Computed values

When an oxygen interstitial (O<sub>i</sub>) in Sr<sub>2</sub>TiO(PO<sub>4</sub>)<sub>2</sub> (Cc) is calculated with r2SCAN with HSE06 band edges, the unpaired electrons (charge +2) is 0.00, the unpaired electrons (charge +1) is 1, the unpaired electrons (charge 0) is 0.00 and the unpaired electrons (charge -2) is 0.00.

When a neutral yttrium antisite on the aluminum site (Y<sub>Al</sub>) in YSc<sub>2</sub>AlC (P4/mmm) (30 atoms per supercell, pure elements as reference) is calculated with BEEF-vdW (remark: doubtful: it includes the strain energy of another functional's geometry), the formation energy is 3.3 eV.

When Si(111) with a PdSi overlayer is calculated with r2SCAN with HSE06 band edges, the electron barrier is 0.601 eV and the hole barrier is 0.518 eV.

When PbMnIn4S8 (R3m) is calculated with DFT (r2SCAN), the volume is 24 Å³ per atom.

When BiP4O12 (C2/c) is calculated with DFT (r2SCAN), the rms displacement along one axis at 0 K (Bi) is 0.031 Å, the rms displacement along one axis at 0 K (P) is 0.042 Å and the rms displacement along one axis at 0 K (O) is 0.061 Å.

We ran SCAN+rVV10 on a neutral Fe-on-Nb antisite in Nb2FeB2 (P4/mbm) (30-atom cell) and found that its density of states within about 0.4 eV of the Fermi level is 0.390 states/eV per atom, its spin polarisation near the Fermi level is 13.79 %, its net spin moment of the cell is 14.38 μB and its largest spin moment on one atom is 2.799 μB.

We ran hybrid DFT (HSE06) on a chlorine–vacancy defect pair (Cl<sub>O</sub>–V<sub>Al</sub>) in alpha-Al<sub>2</sub>O<sub>3</sub> (remark: Cl_O–v_Al(+3) can rearrange into a lower defect; Cl_O–v_Al can rearrange into a lower defect; another spin is within 0.1 eV) and found that its net spin moment (charge +3) is 1 μB.

When Tl3Mn2PaS6 (C2/m) is calculated with DFT (r2SCAN), the electron density of states mass is 1.8 m_e, the effective density of conduction states at 300 K is 6.3e+19 per cm³, the distance to the next conduction band of its spin is 0.13 eV, the hole mass is 1.6 m_e, the hole density of states mass is 3.5 m_e and the effective density of valence states at 300 K is 1.6e+20 per cm³.

We ran r2SCAN+rVV10 on a (31-42)-oriented surface of ternary skutterudite Ge<sub>3</sub>Ir<sub>2</sub>Se<sub>3</sub> (R-3) and found that its surface energy is 1.4 J/m².

We ran DFT-PBEsol on a (11-23)-oriented surface of V<sub>2</sub>Be<sub>3</sub>Zn (P6<sub>3</sub>/mmc) and found that its surface energy is 2.9 J/m².

We ran DFT (r2SCAN) on N substituting for O in CuRh2O4 (Fd-3m) (1 in 16) and found that its net spin moment of the cell is 2.929 μB.

When Ni5ZnS (P4/mmm) is calculated with DFT (r2SCAN), the mean Bader charge (Ni) is 0.07 e, the mean Bader charge (Zn) is 0.33 e and the mean Bader charge (S) is -0.71 e.

When 90.7SiO<sub>2</sub>–9.3Al<sub>2</sub>O<sub>3</sub> glass (mol%) is calculated with r2SCAN+rVV10 (remark: a learned potential made the glass), the harmonic heat capacity (500 K) is 0.977 J/(g K) and the harmonic heat capacity (600 K) is 1.04 J/(g K).

When CaSnO<sub>3</sub> (Imma) is calculated with hybrid DFT (HSE06), the theoretical least direct gap is 4.08 eV, the theoretical band gap with spin-orbit coupling is 3.97 eV and the theoretical least direct gap with spin-orbit coupling is 4.08 eV. Experimentally, CaSnO3 (Pnma) has an optical gap of 4.44 eV (at an unstated temperature).

When K3Er(SO4)3 (Pc) is calculated with DFT (r2SCAN), the formation energy is -2.2 eV per atom.

We ran r2SCAN+U on Ba<sub>3</sub>Ti<sub>2</sub>TaO<sub>9</sub> (P-3m1) and found that its electrons per atom (filled shells, O 2p) is 5.0 and its band centre from the Fermi level (filled shells, O 2p) is -4.96 eV.

When YGa (Cmcm) is calculated with DFT (LDA), the volume is 22 Å³ per atom. As measured, YGa (Cmcm) has a volume of 23.79 Å³/atom (diffraction).

When AcRh<sub>2</sub>Al<sub>5</sub> (Immm) is calculated with DFT (r2SCAN), the resistivity times mean free path along worst axis is 25.2 ×10⁻¹⁶ Ω m².

We ran DFT (r2SCAN) on Zn<sub>2</sub>In<sub>3</sub>Ga<sub>4</sub> (C2/m) and found that its field gradient Vzz (Zn) is 3.55 ×10²¹ V/m², its field gradient's asymmetry (Zn) is 0.59, its quadrupole coupling size (Zn) is 10.5 MHz and its highest NQR line (Zn) is 2.97 MHz.

We ran hybrid DFT (HSE06) on Cu<sub>2</sub>CdSiTe<sub>2</sub>S<sub>2</sub> (Fmm2) and found that its theoretical band gap is 1.2 eV.

When CaSbF<sub>5</sub> (Cc) is calculated with DFT (r2SCAN), the highest polar longitudinal frequency is 557 cm-1.

We ran DFT-PBEsol on W<sub>2</sub>MoSiC<sub>4</sub> (P3m1) (-3% (0001) biaxial strain, out-of-plane dimension fixed) and found that its density of states within about 0.4 eV of the Fermi level is 0.467 states/eV per atom, its energy relative to the unstrained cell is 36.11 meV/atom and its mean in-plane stress, positive in tension is -17.35 GPa.

When CsInSnI<sub>4</sub> (I4mm) is calculated with r2SCAN+rVV10, the theoretical least direct gap is 1.00 eV and the theoretical band gap with spin-orbit coupling is 0.78 eV.

When V<sub>3</sub>GaC<sub>2</sub> (P6<sub>3</sub>/mmc) is calculated with DFT (r2SCAN), the mean on site force constant (V) is 277 N/m, the mean on site force constant (Ga) is 110 N/m and the mean on site force constant (C) is 292 N/m.

We ran G₀W₀@r2SCAN, before the exciton on GaAlSb<sub>2</sub> (R3m) and found that its theoretical band gap by G0W0, before the exciton is 1.09 eV.

When Ca<sub>2</sub>Cu<sub>7</sub>Al<sub>3</sub> (P2/m) is calculated with DFT (r2SCAN), the phonon-limited resistivity at 300 K along the best direction in r2SCAN is 8.63 μΩ cm.

When cubic InP(110) on an orthorhombic Y<sub>3</sub>TaO<sub>7</sub>(100) substrate is calculated with r2SCAN+rVV10 with HSE06 band edges, the valence offset (film less substrate) is 1.99 eV and the conduction offset (film less substrate) is -1.69 eV.

We ran DFT (r2SCAN) on MnRh<sub>3</sub>Ge<sub>2</sub> (P6<sub>3</sub>/mmc) and found that its plasma frequency is 4.83 eV, its rms Fermi velocity is 5.51 ×10⁵ m/s, its resistivity times mean free path is 12.7 ×10⁻¹⁶ Ω m², its lowest plasma frequency is 3.26 eV, its highest plasma frequency is 5.45 eV and its resistivity times mean free path along best axis is 9.93 ×10⁻¹⁶ Ω m².

When Bi<sub>2</sub>Sb<sub>4</sub>O<sub>8</sub>BrCl (I4/mmm) (constrained to the In<sub>2</sub>Sb<sub>4</sub>O<sub>8</sub>BrCl lattice) is calculated with AM05, the electron effective mass is 0.34 electron masses.

When Ba<sub>3</sub>SrNb<sub>2</sub>O<sub>9</sub> (P6<sub>3</sub>/m) is calculated with DFT (r2SCAN), the theoretical band gap is 4.1 eV.

We ran DFT (r2SCAN) on Cu<sub>3</sub>PSe<sub>4</sub> (I-42m) (T = 300 K) and found that its frequency below which heat is carried in 100 nm grains (50%) is 41 cm-1 and its frequency below which heat is carried in 100 nm grains (90%) is 92 cm-1.

When PbBi<sub>4</sub>Te<sub>7</sub> (P-3m1) is calculated with r2SCAN+SOC (remark: The undoped crystal's own electrons and holes change the coefficient by 10 μV/K or more up to 10¹⁹ per cm³ at 300 K, up to 10²⁰ at 600 K and up to 10²⁰ at 900 K, and the second set's often at heavier doping and lower temperature too. Those values hang on the gap, and on giving electrons and holes the same relaxation time. r2SCAN usually makes a gap too narrow. HSE06 gives these bands a gap of 0.07 eV), the undoped conductivity over relaxation time (300 K) is 0.45 ×10¹⁸ per Ω m s, the undoped conductivity over relaxation time (600 K) is 2.5 ×10¹⁸ per Ω m s and the undoped conductivity over relaxation time (900 K) is 5.1 ×10¹⁸ per Ω m s.